crystal & symmetry & lab value & theory & result \\
\hline
Th3P4-type La₃Te₄ & - & Debye temperature 205 K (calorimetric, low-temperature heat capacity) & r²SCAN+rVV10 & largest phonon frequency in the Brillouin zone 135 cm-1; arithmetic mean of the phonon frequencies 93 cm-1; Debye temp. (from avg. phonon frequency) 178 K; largest frequency gap in the phonon band structure 0 cm-1; zero-point energy (ZPE) 17.3 meV per atom; constant-volume specific heat (Cv, 298 K) 0.185 J/g·K \\
monoclinic aluminum ruthenium oxide AlRuO₄ & P2₁/c & - & DFT (r2SCAN) & largest phonon frequency in the Brillouin zone 799 cm-1; arithmetic mean of the phonon frequencies 438 cm-1; Debye temp. (from avg. phonon frequency) 841 K; largest frequency gap in the phonon band structure 0 cm-1; zero-point energy (ZPE) 81.5 meV per atom; constant-volume specific heat (Cv, 298 K) 0.538 J/g·K \\
monoclinic strontium zinc bismuth nitride Sr₂ZnBiN & P2₁/m & - & r²SCAN+rVV10 & largest phonon frequency in the Brillouin zone 655 cm-1; ωLO,max at Γ 655 cm-1; arithmetic mean of the phonon frequencies 166 cm-1; Debye temp. (from avg. phonon frequency) 318 K; largest frequency gap in the phonon band structure 269 cm-1; zero-point energy (ZPE) 30.9 meV per atom \\
Rh2MnAl & Fm-3m & - & DFT (r2SCAN) & largest phonon frequency in the Brillouin zone 339 cm-1; arithmetic mean of the phonon frequencies 209 cm-1; Debye temp. (from avg. phonon frequency) 401 K; largest frequency gap in the phonon band structure 27 cm-1; zero-point energy (ZPE) 38.9 meV per atom; constant-volume specific heat (Cv, 298 K) 0.316 J/g·K \\
hexagonal TlNiF₃ & P6₃/mmc & - & r²SCAN+U & largest phonon frequency in the Brillouin zone 508 cm-1; arithmetic mean of the phonon frequencies 209 cm-1; Debye temp. (from avg. phonon frequency) 400 K; largest frequency gap in the phonon band structure 32 cm-1; zero-point energy (ZPE) 38.8 meV per atom; constant-volume specific heat (Cv, 298 K) 0.350 J/g·K \\
alpha-cristobalite silica & - & Debye temperature 475 K (cristobalite, low-temperature limit) & DFT (r2SCAN) & largest phonon frequency in the Brillouin zone 1247 cm-1; ωLO,max at Γ 1247 cm-1; arithmetic mean of the phonon frequencies 566 cm-1; Debye temp. (from avg. phonon frequency) 1085 K; largest frequency gap in the phonon band structure 251 cm-1; zero-point energy (ZPE) 105.2 meV per atom \\
C8H22Al2F2N2O8P2 & P-1 & - & r²SCAN+rVV10 & largest phonon frequency in the Brillouin zone 3148 cm-1; arithmetic mean of the phonon frequencies 1135 cm-1; Debye temp. (from avg. phonon frequency) 2177 K; largest frequency gap in the phonon band structure 1355 cm-1; zero-point energy (ZPE) 211.1 meV per atom; constant-volume specific heat (Cv, 298 K) 1.05 J/g·K \\
CuNiV4O12 & C2 & - & r²SCAN+U & largest phonon frequency in the Brillouin zone 1028 cm-1; ωLO,max at Γ 1026 cm-1; arithmetic mean of the phonon frequencies 398 cm-1; Debye temp. (from avg. phonon frequency) 763 K; largest frequency gap in the phonon band structure 66 cm-1; zero-point energy (ZPE) 74.0 meV per atom \\